crystal & symmetry & case & method & remark & result & expt. \\
\hline
LaPdIn & P31m & neutral Pd vacancy (next to 6 In and 3 La), 27-atom cell & r2SCAN meta-GGA & - & DOS near E$_{F}$ (about ±0.4 eV) 0.649 states/eV per atom & - \\
TaW & #8 & - & r2SCAN meta-GGA & - & ε″(633 nm) 22 & - \\
yttrium fluoride & #176 & O at the F position, at the chemical potential limit most favorable to the defect & r2SCAN with HSE06 band edges & - & formation energy at the VBM for charge state +3 -0.80 eV; formation energy at the VBM for charge state +2 -1.21 eV; formation energy at the VBM for charge state +1 0.10 eV; formation energy at the VBM for charge state 0 1.85 eV; formation energy at the VBM for charge state -1 6.03 eV & - \\
amorphous Hf$_{0.48}$Sr$_{0.22}$La$_{0.2}$Ba$_{0.1}$O$_{1.58}$ & - & - & r2SCAN+rVV10 & a learned potential made the glass & electronic contribution to the dielectric constant 3.88; static dielectric constant ε$_{0}$ 18.6 & - \\
BeZn$_{2}$S$_{3}$ & #44 & (010) surface plane, 5.5 Å thin film & r2SCAN meta-GGA & - & surface EA 3.2 eV & - \\
Al(111)/InF$_{3}$(0001) & - & - & r2SCAN+rVV10 with HSE06 band edges & this method failed a lab check: a barrier's change between two metals on one substrate & Schottky barrier to the conduction band 0.204 eV; Schottky barrier to the valence band 6.23 eV & - \\
3R-niobium disulfide & #160 & - & r2SCAN+rVV10 & - & n(Nb 4d) per atom summed over filled states 4.0; n(S 3p) per atom summed over filled states 4.4; occupied S 3p band centre relative to the VBM -2.98 eV & - \\
niobium nitride & #189 & - & SCAN+rVV10 & doubtful: it includes the strain energy of another functional's geometry & ΔE$_{f}$ -1.4 eV/atom & NbN (phase not stated): formation enthalpy -235.9 kJ/mol (298 K) \\
Hg$_{2}$Cd$_{2}$STe$_{3}$ & #47 & - & DFT (PBEsol) & - & ΔE$_{f}$ -0.2 eV/atom & - \\
Ca3Zn3Te2O12 & Ia-3d & Zn vacancy, in the growth that favours it most & r2SCAN with HSE06 band edges & - & midgap formation energy 3.14 eV & - \\
Mg$_{2}$AuGa & #225 & - & r2SCAN meta-GGA & - & average net Bader charge per Mg atom 1.60 e; average net Bader charge per Au atom -2.10 e; average net Bader charge per Ga atom -1.09 e & - \\
CaPdGe & #14 & (010) surface plane, 11.4 Å thin film & SOGGA & doubtful: it includes the strain energy of another functional's geometry & E$_{surf}$ 1.2 J/m² & - \\
Gd6Al2GeS14 & P3 & - & r2SCAN meta-GGA & - & energy above the hull (EAH) 0.0 meV/atom; cohesion energy 5.21 eV/atom; density 5.09 g/cc & - \\
Ba$_{2}$RhIr$_{3}$Sn$_{4}$ & #115 & - & r2SCAN meta-GGA & - & reflectivity at 450 nm 46 %; reflectivity at 550 nm 56 %; reflectivity at 633 nm 52 %; reflectivity at 650 nm 52 % & - \\
C$_{14}$H$_{18}$Br$_{2}$At$_{2}$N$_{2}$ & #2 & uniaxial ε_[100] = +1.5%, ε$_{⊥}$ = 0 & DFT (PBEsol) & - & energy relative to the unstrained structure -0.018 meV/atom; uniaxial stress (tension positive) 0.084 GPa & - \\
AcAl$_{2}$ & #191 & - & r2SCAN meta-GGA & - & V$_{zz}$(Ac) 5.35 ×10²¹ V/m²; quadrupole asymmetry parameter for actinium 0.00; V$_{zz}$(Al) 0.64 ×10²¹ V/m²; quadrupole asymmetry parameter for aluminum 0.00; magnitude of C$_{Q}$(Al) 2.28 MHz; highest Al NQR frequency 0.684 MHz & - \\
LaYTe3 & Cmcm & at 600 K & r2SCAN+rVV10 & - & third- to second-order force ratio F$_{3}$/F$_{2}$ in percent at classical thermal displacements 26; 4ph percentage of the scattering rate of heat-carrying modes 23; off-diagonal contribution to lattice thermal conductivity in percent 24 & - \\
CuMg$_{2}$ScO$_{4}$ & #164 & - & HSE06 hybrid DFT & - & calculated lowest direct bandgap 4.28 eV & - \\
Ca$_{2}$ZnHfO$_{5}$ & #62 & ion: Mn2+ & a hybrid's calculation of manganese's light (HSE06 ΔSCF on r2SCAN+U's structure, scaled to measurement) & - & emission energy E$_{em}$ of Mn²⁺ 2.16 eV & - \\
Pt2FeGe & Fmmm & - & r2SCAN meta-GGA & - & n(Pt 5d) per atom summed over filled states 9.0; DOS-weighted average of E − E$_{F}$ over occupied Pt 5d states -3.99 eV; n(Fe 3d) per atom summed over filled states 6.6; DOS-weighted average of E − E$_{F}$ over occupied Fe 3d states -3.25 eV; n(Ge 4s) per atom summed over filled states 1.5; DOS-weighted average of E − E$_{F}$ over occupied Ge 4s states -9.80 eV & - \\
VMn4Ga & C2/m & - & r2SCAN meta-GGA & - & elastic constant C$_{46}$ -0.7 GPa & - \\
Mg$_{14}$ZrGa & #38 & - & r2SCAN meta-GGA & - & hyperbolic bandwidth 0.00 eV; average imaginary part of the interband relative permittivity (800–2500 nm) 72 & - \\
LaB2O4Cl & P-1 & - & r2SCAN meta-GGA & - & average Bader volume per La atom 18.3 Å³; average Bader volume per B atom 1.5 Å³; average Bader volume per O atom 14.2 Å³; average Bader volume per Cl atom 29.4 Å³ & - \\
K$_{3}$Cu$_{3}$SeS$_{2}$ & #63 & - & r2SCAN+rVV10 & - & bulk modulus B$_{0}$ 47 GPa & - \\